First-principles data

At the WC level, ZnBeS₂ (Cm) shows a calculated band gap of 2.93 eV.
According to PBEsol+DMFT, Ti₆C₅ (C2/m) has a calculated band gap of 0.00 eV.
At the DSH level, MgS (P63/mmc) (on the lattice of MgSe) shows a calculated band gap of 4.03 eV.
At the r²SCAN level, Pt₂YGe (Pnma) shows a calculated band gap of 0.00 eV.
At the r²SCAN+D4 level, the (101) surface of Ba3Sr4 (I4/mmm) (4.7 Å film) shows a calculated band gap of 0.00 eV.
According to r²SCAN+U, Li4Fe3GaO8 (P-4m2) has a calculated band gap of 2.61 eV.
According to evGW0, alpha-ZnP2 (P43212) has a calculated band gap of 2.35 eV. In the lab, ZnP2 (P43212) shows a band gap of 2.22 eV (4.2 K, indirect absorption edge).
At the HSE06 level, ordered Sc₁.₅Al₁.₅NO₃ (C2/m) shows a calculated band gap of 4.31 eV.
According to HSE06, AcCu₂NaF₈ (I422) has a calculated band gap of 5.50 eV.
According to HSE06, Rb3SmP2S8 (P21) (remark: 4f levels left out) has a calculated band gap of 3.13 eV.
At the PBEsol level, IrSbP (P2₁/c) shows a calculated band gap of 0.94 eV.
At the revTPSS level, CuRb₂Cs₃SbAs (R3m) shows a calculated band gap of 0.96 eV.
At the HSE06 level, PuKCsCl₆ (P3̄1c) shows a calculated band gap of 2.96 eV.
According to LDA, MoTl₂Cl₆ (Fm3̄m) has a calculated band gap of 0.00 eV.
According to HSE06, Ni₅AgSe₈ (F4̄3m) has a calculated band gap of 0.00 eV.
At the MS-B86bl level, the (112̄0) surface of Sc₂AsTe (R3̄m) (13.8 Å thick film) shows a calculated band gap of 0.00 eV.
At the HSE06 level, CuOsF7 (Imma) shows a calculated band gap of 3.34 eV.
According to HSE06, InScMnTe₃ (P2₁/m) has a calculated band gap of 0.85 eV.
According to HSE12, ordered Ge₀.₅Si₀.₅O₂ (P222₁) (at the lattice parameters of SnSiO₄) has a calculated band gap of 6.28 eV.
At the HISS level, SbCl₅ (P2₁/c) (at a pressure of 1 GPa) shows a calculated band gap of 3.60 eV.
According to HSEsol, SnGeSi (P-3m1) (+3% biaxial strain in the (0001) plane) has a calculated band gap of 0.00 eV.
At the HSE06 level, AlCaF₅ (P2₁2₁2₁) shows a calculated band gap of 9.85 eV.
At the HSE06 level, Ba10Sb4O3 (I4/mmm) shows a calculated band gap of 0.00 eV.
At the evGW@r²SCAN level, ordered In₀.₂₅Ga₀.₂₅Al₀.₅N (C2/m) (at a pressure of 7.5 GPa) shows a calculated band gap of 3.92 eV.
At the r²SCAN level, La2TiRh4P3 (P-4m2) shows a calculated band gap of 0.00 eV.
At the B3PW91 level, Al₂Mg₂CaSe₆ (P1) shows a calculated band gap of 3.24 eV.
At the HSE06 level, Al₃Ga₄P₃Sb₄ (R3m) (applied [0001]–[11̄00] shear of +6.75%) shows a calculated band gap of 0.18 eV.
At the PBEsol level, YRh2B2C (I4/mmm) (at 5 GPa) shows a calculated band gap of 0.00 eV.
At the r²SCAN level, Zn₆AgNiBa₂ (Fm3̄m) shows a calculated band gap of 0.00 eV.
At the HSE06 level, PbCoGdSi₂ (Ama2) shows a calculated band gap of 0.00 eV.
According to r²SCAN+U+rVV10, MnAgLiI₄ (I4̄) has a calculated band gap of 3.15 eV.
At the HSE06 level, the (100) surface of YAu2Ga2 (P4/nmm) (6.4 Å film) shows a calculated band gap of 0.00 eV.